Calculated properties

According to MACE-MPA-0 (machine-learned potential), Hg3Pb3SeTe5 (Cm, no. 8) has a V/N of 38 Å³/atom.

At the r²SCAN level, Li4O6PtSi (C2, no. 5) shows a V/N of 8 Å³/atom.

At the HSE06+D3(BJ) level, GeTe2 (P21/c) (at 3 GPa) shows a V/N of 27 Å³/atom.

At the r²SCAN level, alpha-CdO6P2 shows a V/N of 13 Å³/atom. In the lab, it shows a volume of 12.86 Å³/atom (diffraction).

According to r²SCAN, AlS4Zr2 (Fd-3m, no. 227) has a V/N of 20 Å³/atom.

According to r²SCAN, Cu5In7Mg (Imm2, no. 44) has a V/N of 19 Å³/atom.

At the r²SCAN level, Pd2Pt9Sb (P4/mmm, no. 123) shows a V/N of 16 Å³/atom.

At the r²SCAN level, C2Mo3Si (P63/mmc, no. 194) shows a V/N of 12 Å³/atom.

At the PET-OMat-S (machine-learned potential) level, BaPtS3 (P63/mmc) shows a V/N of 24 Å³/atom.

At the PET-MAD-S 1.6+D3(BJ) (machine-learned potential) level, ordered Hg0.5Zn0.5S0.5Te0.5 (I212121, no. 24) (+1.5% axial strain in the [001] direction) shows a V/N of 26 Å³/atom.

At the AM05 level, Mo3Al5 (Fmm2) shows a V/N of 15 Å³/atom.

According to r²SCAN, GeMo3Nb3Pb (R3, no. 146) has a V/N of 17 Å³/atom.

At the LDA level, AuSn (P21/m, no. 11) shows a V/N of 21 Å³/atom. Experiment gives AuSn (P63/mmc) a volume of 22.35 Å³/atom (diffraction).

According to HSE, AuIn4Rh (P4/mmm, no. 123) has a V/N of 22 Å³/atom.

According to r²SCAN, Mo4ReV5 (P4/mmm, no. 123) has a V/N of 14 Å³/atom.

At the r²SCAN level, ordered Ni5Ga1.5Al1.5 (Pm, no. 6) shows a V/N of 11 Å³/atom.

At the r²SCAN+U level, Ca2FeNb2O8 (C2/c, no. 15) shows a V/N of 12 Å³/atom.

At the r²SCAN level, BiO3Sr (R3, no. 146) shows a V/N of 16 Å³/atom. Experimentally, BiO3Sr (P21/c) has a volume of 15.38 Å³/atom (diffraction).

At the PET-MAD-S 1.6 (machine-learned potential) level, Al2In (P-3m1, no. 164) (-2% (0001) biaxial strain) shows a V/N of 19 Å³/atom.

According to PET-OMat-S+D3(BJ) (machine-learned potential), AgCsPRb (Ama2, no. 40) has a V/N of 32 Å³/atom.

According to GGA-PBEsol, MoN4Ti2Zr (P-6m2, no. 187) has a V/N of 10 Å³/atom.

At the HSE level, AgCuMgSnTe4 (I-4, no. 82) (+2% axial strain in the [001] direction) shows a V/N of 32 Å³/atom.

According to PET-OMat-S (machine-learned potential), ordered KNa0.5Li0.5Te0.75Se0.25 (Fmm2, no. 42) has a V/N of 32 Å³/atom.

At the r²SCAN level, CaCs2F12Pd3 (R-3m, no. 166) shows a V/N of 18 Å³/atom.

According to r²SCAN, Ca3Ge4Ir2 (C2/m, no. 12) has a V/N of 21 Å³/atom.

At the r²SCAN level, AgBaSr3 (Pm-3m, no. 221) shows a V/N of 51 Å³/atom.

According to r²SCAN, BaInNi2 (Cmcm, no. 63) has a V/N of 24 Å³/atom.

According to r²SCAN+U, O8SrThV2 (P21/c, no. 14) has a V/N of 13 Å³/atom.

At the r²SCAN level, Ca2Cu2Si (C2/c, no. 15) shows a V/N of 20 Å³/atom.

At the r²SCAN level, AlTa2 (I41/amd, no. 141) shows a V/N of 17 Å³/atom.

According to PET-OMAD-S (machine-learned potential), epsilon-Cu3Sn (Pmmn, no. 59) (-1.2% axial strain in the [010] direction) has a V/N of 14 Å³/atom. When unstrained Cu3Sn (Pmmn) is measured, the volume is 14.05 Å³/atom (diffraction).

According to LDA, Cd3Mg3Se5Te (P3m1, no. 156) (-2.4% axial strain in the [0001] direction) has a V/N of 27 Å³/atom.